Computed values

Within HSE06, platinum(IV) oxide in R3̄m, No. 166 is found to have a calculated band-gap energy of 3.1 eV. Experimentally, PtO2 (P-3m1) has a band gap of 1.8 eV (nanostructure, quoted from Jin et al.). Within DD-r²SCANH with spin-orbit coupling, LuCuZnSe₃ in R3m, No. 160 is found to have a calculated band-gap energy of 2.0 eV. Y₂AlVO₆ in P2₁/c, No. 14 was studied in HSE06, where its calculated band-gap energy equals 2.9 eV. TiFeRuGe in F-43m was studied in HSE06, where its calculated band-gap energy equals 1.3 eV. Sc₂Cl₂I₃Br in P1, No. 1 was studied in LDA, where its calculated band-gap energy equals 1.9 eV. Within HSE06, InSbS in Cm, No. 8 is found to have a calculated band-gap energy of 1.3 eV. CrGaF₆ in R3̄, No. 148 was studied in QSGW, where its calculated band-gap energy equals 9.9 eV. Within HSE06, Rb3P in P63/mmc is found to have a calculated band-gap energy of 0.5 eV. Cs₂SrPuCl₆ in Pmmn, No. 59 was studied in r²SCAN+U, where its calculated band-gap energy equals 0.6 eV. Within HSE06, Ba₆PtSb₂N in P2₁/c, No. 14 is found to have a calculated band-gap energy of 0.0 eV. Within r²SCANh, Cd3Zn4Al4Se12 in P1 is found to have a calculated band-gap energy of 2.9 eV. GdRhGa in P6̄2m, No. 189 was studied in r²SCAN, where its calculated band-gap energy equals 0.0 eV. Cd₆S₅Te in R3, No. 146 (+1% uniaxial strain along [1-100]) was studied in GW (G0W0 from r²SCAN), where its calculated band-gap energy equals 1.9 eV. Sn₂Pb₂GeSTe₄ in Imm2, No. 44 (-1% biaxial strain in the (001) plane) was studied in HSE06@PBE, where its calculated band-gap energy equals 0.8 eV. Within r²SCAN, Ti5CuSn3 in P63/mcm is found to have a calculated band-gap energy of 0.0 eV. Within r²SCAN+D3(BJ), 2H-niobium disulphide is found to have a calculated band-gap energy of 0.0 eV. When it is measured, the band gap is 0 eV (2H, a metal, no gap). Within PBEsol, Ca₆La₄Fe₄Nb₄As₃PN₁₂S₂ in Amm2, No. 38 is found to have a calculated band-gap energy of 0.0 eV. SrTb₂Se₄ in Pnma, No. 62 was studied in HSE06 (remark: 4f levels left out), where its calculated band-gap energy equals 2.2 eV. Within r²SCAN, HfTi₂GeO₈ in Cmmm, No. 65 (on the lattice of HfSn2GeO8) is found to have a calculated band-gap energy of 2.1 eV. fct CoPt (+4.5% biaxial strain in the (001) plane) was studied in LDA, where its calculated band-gap energy equals 0.0 eV. Experiment gives unstrained CoPt (phase not stated) a band gap of 0 eV (metallic, no gap). Within HSE06, LuBiTeO₆ in P2₁2₁2₁, No. 19 is found to have a calculated band-gap energy of 4.5 eV. Rb₂TlCaCl₅ in P4/mmm, No. 123 was studied in HSE06, where its calculated band-gap energy equals 4.5 eV. Within HSE06, K8As2Se in Immm is found to have a calculated band-gap energy of 1.1 eV. Within LDA, MoWC2 in P-6m2 is found to have a calculated band-gap energy of 0.0 eV. Experimentally, MoWC2 (P-6m2) has a band gap of 0 eV (hexagonal, a metal, no gap). Y₆Rh₂Al₅GaGe₄ in Amm2, No. 38 was studied in HSE06, where its calculated band-gap energy equals 0.0 eV. Mo₂SSe₃ in Pmn2₁, No. 31 was studied in HSE06+D3, where its calculated band-gap energy equals 1.5 eV. Fr₂Cu₃NiF₁₀ in P1̄, No. 2 was studied in HSE06, where its calculated band-gap energy equals 4.3 eV. Within TM, Cs₂Cd₂PBi in P4mm, No. 99 (on the lattice of Cs2Cd2AsBi) is found to have a calculated band-gap energy of 0.0 eV. rocksalt cerium mononitride was studied in B3LYP, where its calculated band-gap energy equals 0.7 eV. In the lab, it shows a band gap of 0 eV (a metal, no gap). Within r²SCAN+U, BaYCoMnO₅ in Cm, No. 8 is found to have a calculated band-gap energy of 0.0 eV. Within GW (G0W0 from PBEsol), Ge₂SeTe in Pmn2₁, No. 31 is found to have a calculated band-gap energy of 0.7 eV. Within r²SCAN, Tl₂Gd₃Cu₅S₈ in Cm, No. 8 is found to have a calculated band-gap energy of 1.4 eV.